Q: What does r2SCAN+D3(BJ) give for hexagonal SiS2 [P63/mmc, #194] (remark: doubtful: the gap is so narrow that the bands may be crossed or inverted)?
A: The calculated electronic band gap is 0.0 eV.

Q: What does DD-r2SCANH with spin-orbit coupling give for RhSnSbO6 [Pc]?
A: The calculated electronic band gap is 2.1 eV.

Task: estimate the r2SCAN+rVV10 result for orthorhombic MnTaW6Se16 [Amm2, #38].
Answer: calculated electronic band gap 0.5 eV

Q: What does DD-RSH-CAM give for triclinic C14H16Cl2N2O6 [P-1, #2] (pressurized to 0.5 GPa)?
A: The calculated electronic band gap is 4.2 eV.

Task: estimate the rVV10 result for tetragonal Cd5Cu [P4/mmm, #123] (with the lattice vectors of Au5Cu).
Answer: calculated electronic band gap 0.0 eV

Q: What does HISS give for orthorhombic Lu6PS4 [Cmcm, #63]?
A: The calculated electronic band gap is 0.0 eV.

Q: What does r²SCAN give for Mn4AuZnN2 [Amm2]?
A: The calculated electronic band gap is 0.0 eV.

Task: estimate the r²SCAN result for tetragonal BaSr12 [I4/m, #87].
Answer: calculated electronic band gap 0.0 eV

Task: estimate the HSE result for Er2SiAt2 [P-3m1] (remark: 4f levels left out).
Answer: calculated electronic band gap 0.4 eV

Task: estimate the LDA result for cubic GeH4 [I-43m, #217] (pressurized to 1 GPa).
Answer: calculated electronic band gap 5.3 eV

Q: What does HSE give for orthorhombic SrCaFe2O5 [Pna21, #33]?
A: The calculated electronic band gap is 3.3 eV.

Task: estimate the HSE result for tetragonal Ba2SrMgAg2 [I4/mmm, #139].
Answer: calculated electronic band gap 0.0 eV

Q: What does HSE12s give for hexagonal Cr3N [P6322, #182] (-4.5% isotropic strain within the (0001) plane)?
A: The calculated electronic band gap is 0.0 eV.

Task: estimate the HSE result for monoclinic Ca6AsP2N [P21/c, #14].
Answer: calculated electronic band gap 1.8 eV

Task: estimate the GW (G₀W₀@HSE06) result for orthorhombic Ga2BN3 [Imm2, #44] (pressurized to 5 GPa).
Answer: calculated electronic band gap 4.5 eV

Q: What does LDA give for rhombohedral Bi3S4 [R-3m, #166]?
A: The calculated electronic band gap is 0.0 eV.

Q: What does r²SCAN give for monoclinic Ca4Pd4Ga3 [C2/c, #15]?
A: The calculated electronic band gap is 0.0 eV.

Q: What does vdW-DF3-opt1 give for RbBrF2 [R-3m] (-2.25% biaxial strain in the (0001) plane)?
A: The calculated electronic band gap is 2.6 eV.

Task: estimate the HSE result for tetragonal KCsLiVTe4 [I-4, #82].
Answer: calculated electronic band gap 1.6 eV

Q: What does GW (G₀W₀@PBE) give for N3Cl [Cmc21] (at 8 GPa)?
A: The calculated electronic band gap is 4.4 eV.

Task: estimate the r²SCAN result for Ca2Rh2In3 [C2/m].
Answer: calculated electronic band gap 0.0 eV

Q: What does HSE give for SiNF [Pmn21]?
A: The calculated electronic band gap is 6.9 eV.

Q: What does HSE give for Cu2NiGaS4 [I-42m]?
A: The calculated electronic band gap is 0.1 eV.

Q: What does HSE06+D3 give for trigonal TiS2 [P-3m1, #164]?
A: The calculated electronic band gap is 0.4 eV.
In experiments on it, the band gap is 0.3 eV (CdI2 type, single crystal).

Task: estimate the HSE result for orthorhombic ScPdP(010) surface [Pnma, #62] (film thickness 7.6 Å).
Answer: calculated electronic band gap 0.7 eV

Q: What does LDA give for ramsdellite TiO2 [Pnma, #62]?
A: The calculated electronic band gap is 2.5 eV.
Experimentally, TiO2 (anatase, I41/amd) has a band gap of 3.2 eV.

Task: estimate the HSE result for rhombohedral ZnAlAsSe [R3m, #160].
Answer: calculated electronic band gap 2.4 eV

Task: estimate the HSE result for orthorhombic K2Na(O2)2 [Ibam, #72].
Answer: calculated electronic band gap 0.3 eV

Q: What does LC-ωPBE give for monoclinic BiNbO4 [C2/c, #15] (-1% isotropic strain within the (001) plane)?
A: The calculated electronic band gap is 8.9 eV.
In the lab, unstrained BiNbO4 (phase not stated) shows a band gap of 3.5 eV.

Q: What does HSE give for monoclinic Co4PtNi8 [C2/m, #12]?
A: The calculated electronic band gap is 0.0 eV.

Task: estimate the GW (G₀W₀@r2SCAN) result for orthorhombic Y3TaO7 [Cmcm, #63].
Answer: calculated electronic band gap 5.8 eV

Task: estimate the HSEsol result for monoclinic Zr6C5 [C2/m, #12].
Answer: calculated electronic band gap 0.0 eV